Simulation summary

- Fe4Rh3Ir [Pmmm]: r2SCAN average volume per atom 13 Å³ per atom
- AlTa on amorphous ZrO2: r2SCAN (remark: a learned potential made the glass) vacuum WF of the gate electrode with the dielectric removed 4.178 eV, rigid work of separation 2.385 J/m²
- Sn₂SeS₃ [#6]: r2SCAN+rVV10 formation enthalpy -0.5 eV atom⁻¹
- C16H12O2 [P21]: r2SCAN+rVV10 stiffness coefficient c46 0.6 GPa
- LaSiP₃ [#14]: r2SCAN+SOC (remark: The undoped crystal's own electrons and holes change the coefficient by 10 μV/K or more up to 10¹⁸ per cm³ at 900 K, and the second set's often at heavier doping and lower temperature too. Those values hang on the gap, and on giving electrons and holes the same relaxation time. r2SCAN usually makes a gap too narrow. HSE06 gives these bands a gap of 1.27 eV) intrinsic carrier density at 600 K 1.1e+16 cm^-3, intrinsic carrier density at 900 K 5.6e+17 cm^-3
- PbCdOCl₂ [#14], conduction electrons: r2SCAN+SOC 900 K Seebeck coefficient when doped to 1e+18 carriers per cubic centimeter -735 μV K⁻¹, 900 K Seebeck coefficient when doped to 1e+19 carriers per cubic centimeter -537 μV K⁻¹, 900 K Seebeck coefficient when doped to 1e+20 carriers per cubic centimeter -339 μV K⁻¹, 900 K Seebeck coefficient when doped to 1e+21 carriers per cubic centimeter -147 μV K⁻¹
- Er₂O₂(CN₂) [#164]: r2SCAN static dielectric constant ε0 11
- EuIn2P2 [P63/mmc]: r2SCAN+rVV10 solar absorptance of an opaque sample 65 %, T_vis of a 10 nm film 52 %, hyperbolic window width 0.00 eV, absorptive part ε2 of the interband dielectric function averaged from 800 to 2500 nm 5.9
- SrCu₂O₄ [#88]: DD-r2SCANH with spin-orbit coupling computed energy band gap 2.1 eV
- Ca₂FeRuB₂ [#115]: r2SCAN+rVV10 formation enthalpy -0.2 eV atom⁻¹
- SiSSe [#65], at 4 GPa: rev-vdW-DF2 (remark: doubtful) mean phonon thermal conductivity κph at a temperature of 300 K 9.409 W/m·K, mean phonon thermal conductivity κph at 300 K, excluding phonon-isotope scattering 9.865 W/m·K
- zinc-blende InSb [F-43m]: SCAN bulk modulus B0 43 GPa; vs experiment: bulk modulus = 48.1 GPa (single crystal, 0 K, ultrasonic pulses)
- BiGaTe [#8], Te-site Br (Br_Te), site 2a at 0.25 0 0.68, in the growth that favours it most: r2SCAN+rVV10 with HSE06 band edges (remark: further charges may be stable) defect formation energy E^f for a mid-gap Fermi level 0.69 eV
- Ba₈PtSi₂O₁₄ [#12], conduction electrons: HSE06+SOC maximum PF/τ at 300 K 9.4 ×10¹⁰ W/(m K² s), maximum PF/τ at 600 K 10 ×10¹⁰ W/(m K² s), maximum PF/τ at 900 K 8.8 ×10¹⁰ W/(m K² s)
- HfRu(110) deposited on Ca₂Sn(100): r2SCAN+rVV10 minimum interfacial distance 2.56 Å, interface dipole 2.03 eV
- Hf₂CoNi₆ [#12], (001) slab, 5.9 Å film: optPBE-vdW vacuum work function 5.0 eV
- TaGa2Al [I-4m2]: r2SCAN maximum phonon energy 41 meV
- WNiRhPt [#119]: r2SCAN bulk modulus B0 301 GPa
- wurtz-stannite Cu₂MgSiS₄: derived from DFT (r2SCAN) starting DFT (r2SCAN) gap for G0W0 2.18 eV
- Ti₃N₂ [#167], on the lattice of Zr3N2: optB86b-vdW DOS near EF (about ±0.2 eV) 0.638 states/eV per atom
- Mg₃NiRh₂In₃ [#189]: r2SCAN ⟨q_Bader⟩(Mg) 1.58 e, ⟨q_Bader⟩(Ni) -0.81 e, ⟨q_Bader⟩(Rh) -1.72 e, ⟨q_Bader⟩(In) -0.16 e
- zinc-blende magnesium sulfide, on the r2SCAN structure: HSE06 computed energy band gap 4.5 eV
- SrAgPaS₄ [#74]: r2SCAN+rVV10 energy above the convex hull 27 meV/atom, E_coh per atom 5.08 eV atom⁻¹, crystal density 5.40 g/cc, ΔHf (incl. SOC) -1.614 eV atom⁻¹
- Cs₃La₂SmS₆ [#12]: r2SCAN+rVV10 shifted to the HSE06 gap RI (λ = 589 nm, ⊥ ab plane) 2.19, refractive index along the b axis at 589 nm 2.28, na(589 nm) 2.28
- a-SiBYOxNy (Si:B:Y = 71:21:8, O:N = 36:64): r2SCAN with HSE06's shift (remark: a learned potential made the glass) computed Tauc optical gap 4.755 eV, refractive index at 633 nm 1.865
- Ba3Ru2O9 [R-3c], (11-20) surface, ending in Ba3O2 over O: r2SCAN vacuum work function 3.2 eV
- SrPa₄O₁₀ [#139]: r2SCAN formation enthalpy -3.8 eV atom⁻¹
- CsYIn₂Br₃Cl₃ [#1]: HSE06 bulk modulus B0 6 GPa
- Ba₃InSe₄Br [#140]: r2SCAN+rVV10 stiffness coefficient c11 58.7 GPa, stiffness coefficient c12 22.5 GPa, stiffness coefficient c13 26.9 GPa, stiffness coefficient c33 70.6 GPa, stiffness coefficient c44 25.0 GPa, stiffness coefficient c66 23.1 GPa
- SiGeO4 [P1]: MACE-MPA-0 (machine-learned potential) average volume per atom 14 Å³ per atom
- AuTaH6 [R-3m]: SevenNet-0 (machine-learned potential) (remark: doubtful: it relaxed to a cell whose proportions differ from the given one's by over 8%; without LO-TO splitting) ω_max(Γ) 1804 cm-1
- Sr₂Ca₅Sn₃N₂ [#65]: r2SCAN wavelength at the reflectance minimum 650 nm, reflectivity at the dip wavelength 35 %